Computed values

PBEsol+DMFT predicts that TiTa2S2Se4 (P3m1, trigonal) has an electronic heat capacity coefficient of 13.149 mJ/(mol K²). DFT-r2SCAN gives BaNi2As2 (C2/c, monoclinic) an energy above the ground-state hull of 15 meV per atom, a cohesive energy per atom of 4.15 eV/atom, a density of states at the Fermi level of 0.69 per eV per atom, a bare linear specific-heat coefficient γb of 8.15 mJ/(mol K²) and a crystallographic density Dx of 6.73 g/cc. r2SCAN+rVV10 predicts that non-crystalline Al0.45Si0.25Ge0.19La0.11O1.72 (remark: a learned potential made the glass) has a vibrational entropy (300 K) of 1.91 k_B per atom and a zero-point energy of 88.3 meV per atom. When Sc4C3 (I-43d) is measured, the bulk modulus is 157 GPa. DFT-r2SCAN gives Sc4C3 (I-43d, cubic) an average atomic volume at 300 K of 13.50 Å³/atom, a ρ(300 K) of 3.79 g/cc, a static-lattice bulk modulus of 118 GPa, a bulk modulus at 0 K of 115 GPa, a bulk modulus at 300 K of 113 GPa and a Cp(300 K) of 139.3 J/(mol K). PBEsol+DMFT gives TaWMoAs3 (R3, rhombohedral) an electronic heat capacity coefficient of 8.934 mJ/(mol K²). r2SCAN+rVV10 gives AuTe2Br (Cm, monoclinic) an energy above the ground-state hull of 18 meV per atom, a cohesive energy per atom of 2.78 eV/atom, a density of states at the Fermi level of 0.07 per eV per atom, a bare linear specific-heat coefficient γb of 0.64 mJ/(mol K²), a crystallographic density Dx of 7.41 g/cc and a formation energy per atom including spin-orbit coupling of -0.203 eV/atom. r2SCAN, harmonic gives TbRhSn (P-62m, hexagonal) a ratio of upper to lower edge energy of the lowest-energy phonon gap with the r2SCAN meta-GGA (taken as 1 if gapless) of 1.06, a zero-point energy (r2SCAN) of 21.4 meV per atom and a vibrational entropy S_vib at 298 K (r2SCAN) of 124.2 J/(mol K). DFT-r2SCAN predicts that SrRh2Sb (R-3m) has an energy above the ground-state hull of 53 meV per atom, a cohesive energy per atom of 4.41 eV/atom, a density of states at the Fermi level of 0.50 per eV per atom, a bare linear specific-heat coefficient γb of 4.72 mJ/(mol K²), a crystallographic density Dx of 7.45 g/cc and a formation energy per atom including spin-orbit coupling of -0.599 eV/atom. DFT-r2SCAN gives ScWB3 (Cmcm, orthorhombic) an energy above the ground-state hull of 39 meV per atom, a cohesive energy per atom of 6.84 eV/atom, a density of states at the Fermi level of 0.16 per eV per atom, a bare linear specific-heat coefficient γb of 1.90 mJ/(mol K²), a crystallographic density Dx of 8.74 g/cc and a formation energy per atom including spin-orbit coupling of -0.722 eV/atom. When Y5S7 (C2/m) is measured, the density is 4.18 g/cm³ (X-ray). DFT-r2SCAN gives Y5S7 (C2/m, monoclinic) an energy above the ground-state hull of 1 meV per atom, a cohesive energy per atom of 5.84 eV/atom, a density of states at the Fermi level of 0.12 per eV per atom, a bare linear specific-heat coefficient γb of 3.4 mJ/(mol K²) and a crystallographic density Dx of 4.04 g/cc. DFT-r2SCAN predicts that Cr3Ni3Rh2 (Immm) has an energy above the ground-state hull of 60 meV per atom, a cohesive energy per atom of 4.43 eV/atom, a density of states at the Fermi level of 0.86 per eV per atom, a bare linear specific-heat coefficient γb of 16.24 mJ/(mol K²) and a crystallographic density Dx of 9.08 g/cc. a learned potential, harmonic, on a structure that the potential relaxed and DFT didn't gives Na2SbBr5 (P-1, triclinic) an edge ratio ν_high/ν_low of the lowest-lying vibrational band gap predicted by an ML potential (1 for a gapless spectrum) of 1.14, an EZP (ML potential) of 20.1 meV per atom and a vibrational entropy at 298 K by a learned potential of 374.4 J/(mol K). r2SCAN+rVV10 gives ordered AgGa0.5Al0.5Te2 (I-4, tetragonal) a Cv (T = 50 K) of 46.4 J/(mol K), a Cv (T = 100 K) of 73.2 J/(mol K), a Cv (T = 200 K) of 90.8 J/(mol K), a Cv (T = 298 K) of 95.2 J/(mol K), a Cv (T = 600 K) of 98.8 J/(mol K) and a Cv (T = 1000 K) of 99.2 J/(mol K). DFT-r2SCAN predicts that Tb2O3 (Ia-3) has a vibrational entropy S_vib at T = 50 K of 8.5 J/(mol K), a vibrational entropy S_vib at T = 100 K of 29.5 J/(mol K), a vibrational entropy S_vib at T = 200 K of 74.5 J/(mol K), a vibrational entropy S_vib at T = 298 K of 112.0 J/(mol K), a vibrational entropy S_vib at T = 600 K of 190.0 J/(mol K) and a vibrational entropy S_vib at T = 1000 K of 251.5 J/(mol K). r2SCAN+U gives cobalt(II) chromate (CoCrO4) (Cmcm, orthorhombic) a vibrational entropy S_vib at T = 50 K of 5.4 J/(mol K), a vibrational entropy S_vib at T = 100 K of 25.2 J/(mol K), a vibrational entropy S_vib at T = 200 K of 71.4 J/(mol K), a vibrational entropy S_vib at T = 298 K of 110.4 J/(mol K), a vibrational entropy S_vib at T = 600 K of 196.2 J/(mol K) and a vibrational entropy S_vib at T = 1000 K of 268.2 J/(mol K). PBEsol+DMFT predicts that Ni2Cu (C2/c, monoclinic) has an electronic heat capacity coefficient of 43.11 mJ/(mol K²).